DFT results

Within r²SCAN, Mg$_{17}$CuAl$_{11}$ in Cm, monoclinic is found to have a worst-axis ρ$_{0λ}$ of 20.1 ×10⁻¹⁶ Ω m².
Zn2SnGeP4 in I-4 was studied in HSE06, where its theoretical E$_{g}$ equals 1.89 eV.
Within HISS, Ir in P6$_{3}$/mmc, hexagonal is found to have a theoretical E$_{g}$ of 0.00 eV. In the lab, Ir (phase not stated) shows a band gap of 0 eV (metallic, no gap).
Within r²SCAN+U and HSE06, Fe$_{4}$O$_{5}$ in Cmcm, orthorhombic is found to have a strongest infrared line wavenumber of 293 1/cm, an infrared intensity I$_{IR}$ of the strongest IR-active phonon of 2123 km/mol, a total integrated IR intensity of 8088 km/mol and a largest ω$_{LO}$ among the polar modes of 627 1/cm.
hexagonal GaTe was studied in r²SCAN+rVV10, where its bulk elastic modulus equals 26 GPa. Experimentally, GaTe (C2/m) has a bulk modulus of 30 GPa (lattice constants under pressure).
Within r²SCAN, MoMnPd4 in P4/mmm is found to have a Drude plasma frequency of 4.37 eV, an rms band velocity at the Fermi level of 5.17 ×10⁵ m/s, a ρ$_{0λ}$ product of 14.8 ×10⁻¹⁶ Ω m², a minimum plasma frequency of 2.59 eV, a maximum plasma frequency of 5.03 eV and a ρλ product along the best axis of 11.7 ×10⁻¹⁶ Ω m².
Within r²SCAN+rVV10, the MoTe$_{2}$/Mo$_{0.75}$W$_{0.25}$Te$_{2}$ vdW heterojunction is found to have an E$_{bind}$ of 17.0 meV Å⁻², a d$_{int}$ of 3.89 angstrom and an interface dipole barrier of -0.0263 eV.
Within HSE06+SOC, CB electrons in SrSnOTe in Pnma, orthorhombic is found to have a Seebeck coefficient S at T = 300 K and doping concentration 1e+18 cm⁻³ of -582 uV/K, a Seebeck coefficient S at T = 300 K and doping concentration 1e+19 cm⁻³ of -384 uV/K, a Seebeck coefficient S at T = 300 K and doping concentration 1e+20 cm⁻³ of -196 uV/K and a Seebeck coefficient S at T = 300 K and doping concentration 1e+21 cm⁻³ of -61 uV/K.
Within r²SCAN+U+rVV10, BiMn2Cl8 in P-1 is found to have a monolayer IP of 7.31 eV, a monolayer electron affinity of 7.12 eV, a layer thickness between outermost atomic planes of 3.79 angstrom, a centre-to-centre layer separation in the crystal of 6.36 angstrom and a min. interlayer contact length of 3.53 angstrom.
Na2AgBiS4 in I-4 was studied in HSE06 (remark: doubtful: two programs disagree under PBEsol), where its lattice parameter c equals 11.17 angstrom.
Sr$_{4}$Hf$_{3}$SnO$_{12}$ in P$\bar{1}$, triclinic was studied in r²SCAN, where its average electron effective mass equals 0.48 mₑ.
Ba$_{4}$FeTi$_{2}$O$_{10}$ in Cmce, orthorhombic was studied in r²SCAN+U, where its single-axis rms displacement u$_{rms}$ (Ba, 0 K) equals 0.037 angstrom, its single-axis rms displacement u$_{rms}$ (Fe, 0 K) equals 0.036 angstrom, its single-axis rms displacement u$_{rms}$ (Ti, 0 K) equals 0.038 angstrom and its single-axis rms displacement u$_{rms}$ (O, 0 K) equals 0.060 angstrom.
amorphous C:H (12 at.% H, ρ = 3.036 g/cm³) was studied in r²SCAN+rVV10 (remark: a learned potential made the glass; the glass is under strong stress; this method failed its lab check; its conductivities tend to be low), where its k$_{AF}$ (T = 100 K) equals 0.458 W/m-K, its k$_{AF}$ (T = 150 K) equals 0.923 W/m-K, its k$_{AF}$ (T = 200 K) equals 1.42 W/m-K, its k$_{AF}$ (T = 250 K) equals 1.90 W/m-K, its k$_{AF}$ (T = 400 K) equals 2.98 W/m-K and its k$_{AF}$ (T = 500 K) equals 3.43 W/m-K.
Within r²SCAN+rVV10, the (010) surface of CdSb2 in Pna21 (ending in Sb over Cd) is found to have a γ$_{surf}$ of 0.55 J m-2.
Ca4LaSe5 in I4/mmm was studied in r²SCAN+rVV10, where its Ca 3d contribution to N(E$_{F}$) in states per eV per Ca atom equals 0.12, its La 5d contribution to N(E$_{F}$) in states per eV per La atom equals 0.86, its La 4f contribution to N(E$_{F}$) in states per eV per La atom equals 0.12 and its Se 4p contribution to N(E$_{F}$) in states per eV per Se atom equals 0.022.
TiNb$_{2}$Mo$_{3}$ in Cmm2, orthorhombic ((100) plane strained biaxially by +1.2%) was studied in r²SCAN, where its frequency of the lowest Γ-point optical mode (negative values denote imaginary frequencies) equals 64.65 1/cm.